Compound & Symmetry & Case & Functional & Remark & Result & experiment \\
\hline
monoclinic PdNi$_3$TiHf$_2$As$_4$ & #6 & - & r2SCAN & - & plasma energy 0.97 eV; rms Fermi velocity ⟨v_F²⟩^(1/2) 2.06 ×10⁵ m/s; bulk resistivity × electron mean free path 121 ×10⁻¹⁶ Ω m²; plasma frequency along the direction where it is lowest 0.76 eV; plasma frequency along the direction where it is highest 1.11 eV; resistivity–mean free path product along the best axis 95.2 ×10⁻¹⁶ Ω m² & - \\
orthorhombic InScCdO$_4$ & #74 & - & MACE-MPA-0+D3(BJ) (machine-learned potential) & - & shear modulus (VRH average) 46.12 GPa; Young's modulus (Voigt–Reuss–Hill average) 124.4 GPa; maximum phonon frequency at Γ (simulation cell) 596.5 cm⁻¹; formation energy referenced to the Fd-3m phases of CdIn$_2$O$_4$ and CdSc$_2$O$_4$ 22.30 meV atom⁻¹; ν$_H$ 0.349; aggregate compressional wave velocity V$_P$ 5.833 km/s & - \\
HfTi3O8 & C222 & - & r²SCAN+rVV10 & - & density 5.20 g/cm3; energy above the lowest-energy combination of other phases 39 meV atom⁻¹; E$_{coh}$ 7.15 eV per atom & - \\
monoclinic Ac$_2$LiSbO$_6$ & #12 & Sb-121 Moessbauer spectrometry & r2SCAN & - & δ$_{IS}$ (Sb, rel. to InSb) 8.14 mm/s; quadrupolar coupling constant at the Sb nucleus 0.33 mm/s; electric field gradient (EFG) V$_{zz}$ at antimony nuclei -0.75 ×10²¹ V/m²; η$_Q$(Sb) 0.45 & - \\
monoclinic CuLaSnAsP & #8 & - & PBEsol & - & average distance from the Sn site to the atoms in its nearest-neighbour shell 2.746 angstrom & - \\
Sr2MgOsSi2 & P4/nmm, #129 & - & r2SCAN & - & atomic volume 24 Å3/atom & - \\
monoclinic OsRb$_2$Cs$_3$O$_6$ & #12 & - & r2SCAN & - & hole effective mass at 9° from [101] 4.7 m0; hole effective mass at 9° from [10−1] 11 m0; hole effective mass along the b axis 12 m0 & - \\
triclinic Ga$_2$TeSe$_2$ & #1 & (001) biaxial strain, ε$_∥$ = +2.4%, ε$_⊥$ = 0 & GLLB-SC & - & hole effective mass m$_h$* harmonically averaged over directions 0.407 m0 & - \\
Hf(10-10)/monolayer MoSi$_2$N$_4$ contact & - & - & r²SCAN+rVV10 with HSE06 band edges & this method failed a lab check: a barrier's change between two contacts, against spectra & electron Schottky barrier -0.0353 eV; hole Schottky barrier 2.41 eV & - \\
tetragonal Ta$_3$Ti & #123 & - & r2SCAN & - & product of resistivity and electron mean free path along the least favourable axis 6.31 ×10⁻¹⁶ Ω m² & - \\
triclinic C$_6$H$_6$N$_2$O$_2$S & #2 & - & r²SCAN+rVV10 & - & atomic volume 10 Å3/atom & volume = 10.93 Å³/atom (293 K, diffraction) \\
rhombohedral La$_2$SbS & #166 & - & r²SCAN+rVV10 & - & reflectance at 450 nm 32 %; reflectance at 550 nm 29 %; reflectance at 633 nm 26 %; reflectance at 650 nm 26 % & - \\